At the PBEsol+DMFT level, PtNi3 in R-3m shows an electronic specific heat coefficient C_el/T of 69.80 mJ/(mol K²).

At the PBEsol, quasi-harmonic to first order, at constant pressure, with the electrons' part, if any level, La2NiTiO6 in No. 14 shows an isobaric heat capacity C_p at 300 K (PBEsol) of 206 J/(mol K).

According to r2SCAN, HfPt5As in No. 123 has a hull distance of 30 meV per atom, a cohesion energy of 6.15 eV/atom, a D(E_F) of 0.36 per eV per atom, a bare Sommerfeld coefficient of 5.95 mJ/(mol K²), a ρ_calc of 17.63 g/cm3 and a ΔH_f (incl. SOC) of -0.732 eV/atom.

At the PBEsol+DMFT level, Sc2ZrTiCu8 in I4/mmm (on the lattice of Sc2ZrTiAg8) shows an electronic specific heat coefficient C_el/T of 38.86 mJ/(mol K²).

At the r2SCAN level, Cu6Sn5 with Ag on 2 of 12 Cu sites shows a relative formation volume of -4.75 %, a formation energy of -0.0191 eV/atom and an E(compound) − E(competing phases) of 0.028 eV/atom.

According to r2SCAN, Pd4Pt2Cu3 in No. 12 has a hull distance of 41 meV per atom, a cohesion energy of 4.46 eV/atom, a D(E_F) of 1.16 per eV per atom, a bare Sommerfeld coefficient of 24.57 mJ/(mol K²), a ρ_calc of 13.32 g/cm3 and a ΔH_f (incl. SOC) of -0.075 eV/atom.

According to r2SCAN, Ca7Cd3N2 in No. 65 has a hull distance of 1 meV per atom, a cohesion energy of 2.92 eV/atom, a D(E_F) of 0.29 per eV per atom, a bare Sommerfeld coefficient of 8.3 mJ/(mol K²) and a ρ_calc of 3.62 g/cm3.

At the PBEsol+DMFT level, HfZr2Ta3Mn6 in Cmmm shows an electronic specific heat coefficient C_el/T of 34.92 mJ/(mol K²).

At the r²SCAN+U level, SrLa2Fe3O9 in No. 14 shows a hull distance of 7 meV per atom, a D(E_F) of 0.11 per eV per atom, a bare Sommerfeld coefficient of 3.8 mJ/(mol K²) and a ρ_calc of 6.28 g/cm3.

At the r2SCAN level, La2Ni3IrGa4 in No. 115 shows a hull distance of 8 meV per atom, a cohesion energy of 4.66 eV/atom, a D(E_F) of 0.65 per eV per atom, a bare Sommerfeld coefficient of 15.3 mJ/(mol K²), a ρ_calc of 8.70 g/cm3 and a ΔH_f (incl. SOC) of -0.631 eV/atom.

At the r²SCAN+rVV10 level, TlHgCl3 in No. 62 shows a heat capacity at constant volume (50 K) of 69.0 J/(mol K), a heat capacity at constant volume (100 K) of 99.5 J/(mol K), a heat capacity at constant volume (200 K) of 116.5 J/(mol K), a heat capacity at constant volume (298 K) of 121.0 J/(mol K), a heat capacity at constant volume (600 K) of 123.5 J/(mol K) and a heat capacity at constant volume (1000 K) of 124.5 J/(mol K).

At the r2SCAN level, Ca2Au3Zn4In in P-4m2 shows a hull distance of 45 meV per atom, a cohesion energy of 2.76 eV/atom, a D(E_F) of 0.45 per eV per atom, a bare Sommerfeld coefficient of 10.7 mJ/(mol K²), a ρ_calc of 8.54 g/cm3 and a ΔH_f (incl. SOC) of -0.505 eV/atom.

Experimentally, MgB9N (R-3m) has a volume of 7.96 Å³/atom (293 K, diffraction) and a density of 2.57 g/cm³ (trigonal, X-ray density from lattice parameters). According to r2SCAN, MgB9N in No. 166 has a 300 K volume of 7.98 Å³/atom, a mass density at 300 K of 2.56 g/cm3, a static bulk modulus B_0 of 215 GPa, an incompressibility at 0 K of 208 GPa, an incompressibility at 300 K of 206 GPa and a constant-pressure heat capacity at 300 K of 129 J/(mol K).

When ScRhSi2 (Pnma) is measured, the density is 5.62 g/cm³ (ordered YZn3 type, from lattice constants, X-ray diffraction). At the r2SCAN level, ScRhSi2 in No. 62 shows a hull distance of 0.0 meV per atom, a cohesion energy of 5.65 eV/atom, a D(E_F) of 0.17 per eV per atom, a bare Sommerfeld coefficient of 1.56 mJ/(mol K²) and a ρ_calc of 5.61 g/cm3.

According to a learned potential, harmonic, on a structure that the potential relaxed and DFT didn't, NiAl8Ge in P4/mmm has an ω_upper/ω_lower of the lowest phonon gap (MLIP, 1 if none) of 1, a ZPE (MLIP) of 36.7 meV per atom and a vibrational entropy at 298 K by a learned potential of 295 J/(mol K).

At the r2SCAN level, VMo4Rh5 in No. 47 shows a hull distance of 24 meV per atom, a cohesion energy of 5.66 eV/atom, a D(E_F) of 0.61 per eV per atom, a bare Sommerfeld coefficient of 14.4 mJ/(mol K²) and a ρ_calc of 11.04 g/cm3.